crystal  space group  case  functional  remark  result  measured
Ba3Mn2V4O14F2  C2/m, No. 12  -  r2SCAN+U  -  mean Ba Bader volume 22.9 Å³; mean Mn Bader volume 10.9 Å³; mean V Bader volume 7.4 Å³; mean O Bader volume 15.5 Å³; mean F Bader volume 13.6 Å³  -
UAlGe2  P4/mmm  gap: HSE06, wavelength: 248, period: 100, width: 30, height: 150  an index that was given by hand  with an index that was given by hand  extinction ratio of the wire-grid polariser at a wavelength of 248 nm 17.9 dB; 248 nm transmittance as a wire-grid polarizer 43 %; real part of the film's complex refractive index at 248 nm 1.22; k_film(248 nm) 2.04  -
Ag5Si  P-62m  -  DFT-HSE06  -  average DOS within approximately ±0.2 eV of the Fermi level 0.301 states/eV per atom  -
wurtzite GaAs  P6_3mc, No. 186  biaxially strained by -1% in the (11-20) plane  PET-OMAD-S (machine-learned potential)  -  atomic volume 22.4 A^3/atom  unstrained GaAs (F-43m): volume 22.59 Å³/atom (diffraction)
AgPSe  Pnma, No. 62  -  DFT-r2SCAN  has imaginary modes; may be too low, without LO-TO splitting  frequency of the highest phonon mode 432 cm-1  -
Cu2GaAsSe4  I-42m, No. 121  -  DFT-HSE06  -  theoretical minimum direct band gap 1.09 eV; theoretical energy gap including spin-orbit interaction 0.48 eV  -
Ruddlesden-Popper Sr2TiO4  I4/mmm  F on O's site, site 4e at 0 0 0.16, in the growth that favours it most  r2SCAN with HSE06 band edges  Its formation energy is below zero at every Fermi level, so either the crystal takes up this defect in bulk, or a competing phase that would limit it isn't listed  charge-state +1 formation energy (E_F at the VB maximum) -3.69 eV; charge-state 0 formation energy (E_F at the VB maximum) -0.18 eV  -
MgCrF6  R-3, No. 148  -  r2SCAN+U  -  largest site-resolved magnetic moment 1.64 μB; μ_0M_s 0.24 T; E(lowest non-FM order) − E(FM) 1 meV per magnetic atom  -